DFT results

| Crystal | Space group | Case | Theory | Volume [Å³/atom] | expt. |
|---|---|---|---|---|---|
| CaPb$_{2}$S$_{3}$ | P$\bar{3}$m1 | - | DFT (PBEsol) | 24.8 | - |
| SrCoAlO6 | P-31c | - | DFT (PBEsol) | 12.4 | - |
| Na$_{2}$O | Fm$\bar{3}$m | - | HSE06+D3 | 12.9 | volume = 14.25 Å³/atom (diffraction) |
| BiSc6Se3 | P21/m | - | r2SCAN meta-GGA | 22.7 | - |
| Na2La2Sb2O | I4/mmm | - | r2SCAN meta-GGA | 29.9 | - |
| GeS$_{5}$Sb$_{2}$Sn | R3m | - | optB88-vdW | 25.1 | - |
| AlInTe$_{3}$ | P2$_{1}$/c | - | r²SCAN+rVV10 | 33.9 | - |
| Ga$_{2}$LaSc | Fm$\bar{3}$m | - | r2SCAN meta-GGA | 22.9 | - |
| ordered Ge$_{0.4375}$Sn$_{0.5625}$ | P3m1 | - | N12 | 29.6 | - |
| BrF$_{2}$Na | P6$_{3}$/mmc | -1% uniaxial strain along [0001] | DFT (PBEsol) | 18.3 | - |
| In$_{3}$PaSn$_{2}$Te$_{6}$ | C2/m | - | r²SCAN+rVV10 | 33.6 | - |
| Al$_{2}$Ga$_{2}$In$_{3}$Sb$_{7}$ | R3m | - | PET-OMAD-S+D3(BJ) (machine-learned potential) | 30.1 | - |
| Ba$_{2}$F$_{8}$Tl | Imm2 | - | r2SCAN meta-GGA | 15.2 | - |
| EuO$_{4}$Te | P2 | - | r2SCAN meta-GGA | 15.0 | - |
| L12 Fe$_{3}$Pt | - | +3% biaxial strain in the (111) plane | MACE-MPA-0 (machine-learned potential) | 13.6 | unstrained Fe3Pt (Pm-3m): volume = 14.49 Å³/atom (diffraction) |
| BCaLiN$_{2}$ | I$\bar{4}$m2 | - | DFT-LDA | 15.5 | - |